First-principles data

r²SCAN run on CsNbPt (P4/nmm) finished: V/N = 33.6 A^3/atom
GGA-PBEsol run on MoSiC2 (P6_3mc) finished: K0 = 224 GPa
r²SCAN+rVV10 run on ThBi2 (P4/nmm) finished: theoretical density = 11.34 g/cm^3, decomposition energy (negative if stable) = -56 meV per atom, atomization energy per atom = 4.53 eV atom⁻¹, density of states at the Fermi level = 0.35 per eV per atom
GGA-PBEsol run on cubic BaF2 (Fm-3m), +3% uniaxial strain along [110] finished: electron effective mass m* = 0.48 m_0
LDA run on rock salt MgS finished: K0 = 83 GPa; vs lab value: bulk modulus = 78.9 GPa (powder, high-pressure equation of state)
GGA-PBE run on Gd4ZnAl (Pmc21) finished: site magnetic moment (max.) = 7.09 Bohr magnetons, magnetization = 0.00 T, abs((N_↑ − N_↓)/(N_↑ + N_↓)) at EF = 0.0 %, magnetic energy difference ΔE = E_other − EFM (lowest-energy other order) = -1 meV per magnetic atom
GGA-PBE run on Ca2(CO3)F2 (Ama2) finished: calculated Eg^dir = 5.29 eV
r²SCAN run on LiNbF6 (R-3) finished: shear modulus μ = 18.2 GPa, Young's modulus of elasticity = 36 GPa
GGA-PBEsol run on sinoite (Si2N2O), pressurized to 8 GPa finished: hole effective mass mh* harmonically averaged over directions = 1.510 m_0, polycrystalline shear modulus in the Voigt-Reuss-Hill approximation = 89.73 GPa, isotropic Young's modulus in the Voigt–Reuss–Hill (VRH) scheme = 206.4 GPa, Poisson's ratio (Voigt–Reuss–Hill average) = 0.150, vL (polycrystal) = 8.541 km s⁻¹; vs lab value: Si2N2O (Cmc21) at ambient pressure: shear modulus = 92 GPa (ceramic, hot-pressed), Young's modulus = 230 GPa (ceramic, extrapolated to zero porosity, MgO additive, ultrasonic phase comparison), Poisson's ratio = 0.2 (ceramic, extrapolated to zero porosity, MgO additive, ultrasonic phase comparison)
DD-RSH-CAM with spin-orbit coupling run on BaSrAsI (P-3m1) finished: calculated E_gap = 2.40 eV
r²SCAN run on Ca3GaN3 (Imm2) finished: decomposition energy (negative if stable) = 23 meV per atom
r²SCAN+rVV10 run on Ba3Ga2Al3 (P6_3/mmc) finished: magnetic moment = 0.00 μB/atom
GW (G₀W₀@PBE) run on cubic SrF2 finished: calculated E_gap = 10.18 eV
r²SCAN run on GaBr2O4(ClO2) (P2_1/m) finished: formation enthalpy = -0.24 eV atom⁻¹
r²SCAN run on ThNiPb (F-43m) finished: theoretical density = 11.37 g/cm^3, decomposition energy (negative if stable) = -102 meV per atom, atomization energy per atom = 5.04 eV atom⁻¹
PBEsol+DMFT at 600 K run on BaLaAgCuO4 (P4mm), double counting: following, kelvin: 600 finished: proportion of states on the magnetic ions at the poorer edge of the DMFT band gap, defined as 0 if the gap is absent or set by a broad band = 17 %